First-principles data

At the r²SCAN0 level, beta′-CuZn shows a compression modulus of 126 GPa. When CuZn (Pm-3m) is measured, the bulk modulus is 116.2 GPa (from measured elastic constants).
According to DFT (r2SCAN), Mg2Ir2In (space group Immm) has a compression modulus of 116 GPa.
According to DFT (r2SCAN), LuS2 (space group C2/m) has a compression modulus of 44 GPa.
According to DFT (r2SCAN), CaAg2AlF8 (space group P2/m) has a compression modulus of 33 GPa.
According to r²SCAN+D4, Ta2CSe2 (space group P-3m1) has a compression modulus of 66 GPa.
According to r²SCAN+rVV10, Y4BiSe3 (space group Cmmm) has a compression modulus of 78 GPa.
At the DFT (r2SCAN) level, WIr2Pt4 (space group C2/m) shows a compression modulus of 306 GPa.
At the DFT (r2SCAN) level, Pd4Cu3Ga2 (space group P-3m1) shows a compression modulus of 171 GPa.
At the DFT (r2SCAN) level, AcSc(BO3)2 (space group R-3) shows a compression modulus of 135 GPa.
According to DFT (PBEsol), ordered CuGa0.5Al0.5 (space group C2/m) has a compression modulus of 116 GPa.
According to MS2, alpha-SnSe has a compression modulus of 34 GPa. In experiments on it, the bulk modulus is 31.1 GPa (alpha-SnSe, GeS type, orthorhombic Pnma, synchrotron powder XRD in DAC).
According to DFT (r2SCAN), Bi2Ta3S6 (space group P6_3/mcm) has a compression modulus of 76 GPa.
According to DFT (r2SCAN), Mn6ZnGeN2 (space group P4/mmm) has a compression modulus of 109 GPa.
At the DFT (r2SCAN) level, Ta2WMo6 (space group C2/m) shows a compression modulus of 263 GPa.
According to PET-OMat-S (machine-learned potential), SrSiAs2 (space group I-42d) has a compression modulus of 43 GPa.
According to rev-vdW-DF2, ordered ZnS0.8Te0.2 (space group I-4m2) has a compression modulus of 66 GPa.
At the DFT (r2SCAN) level, YRuO4 (space group Pc) shows a compression modulus of 164 GPa.
According to r²SCAN+rVV10, C18H15Cl6NO5 (space group P1) has a compression modulus of 13 GPa.
According to r²SCAN+rVV10, Ag3SnTe4 (space group I-42m) has a compression modulus of 47 GPa.
According to DFT (r2SCAN), FeGa2Se4 (space group P-42m) has a compression modulus of 47 GPa.
At the DFT (r2SCAN) level, Ni2ZnGa2 (space group P-3m1) shows a compression modulus of 140 GPa.
At the r²SCAN+rVV10 level, BaInSb (space group P3m1) shows a compression modulus of 34 GPa.
At the DFT (r2SCAN) level, CaScRh (space group P4/nmm) shows a compression modulus of 57 GPa.
According to r²SCAN+rVV10, Na2AgGdBr6 (space group C2) has a compression modulus of 16 GPa.
According to DFT (r2SCAN), Sc3ZrZn2 (space group P4/mmm) has a compression modulus of 77 GPa.
According to DFT (PBEsol), PdNiCuSn (space group Pmmm) has a compression modulus of 169 GPa.
At the PET-MAD-S 1.6 (machine-learned potential) level, ordered Pd2Te0.5S0.5 (space group P-3m1) (2/2 superlattice) shows a compression modulus of 129 GPa.
According to DFT (r2SCAN), Sc4Se2S (space group Cmmm) has a compression modulus of 78 GPa.
According to DFT (r2SCAN), Pd7Pt3 (space group C2/m) has a compression modulus of 206 GPa.
At the SCAN level, Ru shows a compression modulus of 356 GPa. Experiment gives it a bulk modulus of 320.8 GPa (298 K, isothermal).
At the DFT (PBEsol) level, Ag2UF6 (space group P-62m) shows a compression modulus of 75 GPa.
At the r²SCAN+U level, KUSi2O7 (space group P4/mbm) shows a compression modulus of 112 GPa.